Calculated properties

r2SCAN meta-GGA gives ordered In0.6Sc0.4N (space group No. 12) (under uniaxial strain of +3% in the [001] direction) a unit-cell parameter a of 10.74 angstrom, a b-axis lattice constant of 3.252 angstrom, a unit-cell edge length c of 8.219 angstrom, a theoretical density of 6.734 g/cm³, a mean nearest-neighbor separation of 2.290 angstrom and a distance from scandium to the closest atom in its first coordination shell of 2.264 angstrom. r2SCAN+rVV10 predicts that AgRuO(PO4) (space group No. 52) has a theoretical density of 5.24 g/cm³, a decomposition energy (negative if stable) of 29 meV atom⁻¹ and an E_coh of 4.97 eV/atom. r2SCAN+rVV10 with HSE06 band edges predicts that Fm-3m Al(110) on P63/mmc CaIn2P2(10-10) (remark: this method failed a lab check: a barrier's change between two metals on one substrate) has an n-type Schottky barrier of 1.35 eV and a p-type Schottky barrier of -0.204 eV. HSE06+D3(BJ) gives InTe (space group No. 166) ((0001) in-plane biaxial strain of -2.4%, no out-of-plane cell relaxation) a computed band gap of 1.03 eV. In the lab, unstrained InTe (I4/mcm) shows a band gap of 0.22 eV (polycrystal, optical absorption). r2SCAN meta-GGA gives ZnSnN2 (space group No. 26) an incompressibility of 153 GPa. DFT (PBEsol) predicts that LaNi (space group No. 63) (+2% equibiaxial strain in (001)) has a mean density of states in a window of roughly ±0.2 eV centred on EF of 0.872 states/eV per atom, an average Fermi velocity of 3.829 10⁵ m/s, an E_strain of 2.894 meV atom⁻¹ and an average in-plane stress (tensile positive) of 1.006 GPa. HSE06 hybrid DFT predicts that the (111) surface of Rb2ReBr6 (space group No. 225) (12.1-Å-thick slab) (remark: not the ground state) has a largest local spin magnetic moment μ_spin of 2.262 μB. r2SCAN + spin-orbit coupling predicts that monoclinic MnGeO3 has a magnetocrystalline anisotropy K of 0.072 MJ/m³ and a magnetic anisotropy energy (MAE) of 0.027 meV per magnetic atom. Experimentally, MnGeO3 (orthopyroxene (enstatite type), Pbca) has a magnetic anisotropy constant of 0.0043 MJ/m³ (K1 within the (100) plane, antiferromagnetic state). r2SCAN meta-GGA predicts that Ta4CrSi3 (space group No. 140) has a logarithmic derivative of the magnetic moment with respect to volume of 2.19 and a bulk modulus of elasticity of 205 GPa. r2SCAN meta-GGA gives Y5Ir2O12 (space group No. 12) a TCW of 77 K. HSE06 hybrid DFT predicts that NaLi2PdF8 (space group No. 10) has a maximum absolute local magnetic moment on F (atomic-sphere integration) of 0.48 μB. r2SCAN meta-GGA predicts that U2Tc3Si5 (space group No. 128) has a formation energy of -0.60 eV/atom. r2SCAN meta-GGA predicts that Ca2NbN3 (space group No. 64) has a conduction-band effective mass along a of 0.35 m_e, an effective electron mass in the c direction of 0.66 m_e and a conduction-band effective mass along b of 1.9 m_e. r2SCAN meta-GGA predicts that the (11-24) surface of W5N6 (space group P63/mcm) has a surface energy per unit area of 2.78 J m-2. HSE06 hybrid DFT gives Na2AgAuSe2 (space group No. 187) a wavenumber of the lowest-lying optical phonon at the Brillouin zone centre (negative if imaginary) of 32.07 1/cm. r2SCAN meta-GGA predicts that Sc2TiO5 (space group Cmc21) (at 600 K) has a κph ∥ a of 4.9 W/(m K), a lattice contribution to the b-axis thermal conductivity of 4.0 W/(m K) and a κL along c of 4.6 W/(m K).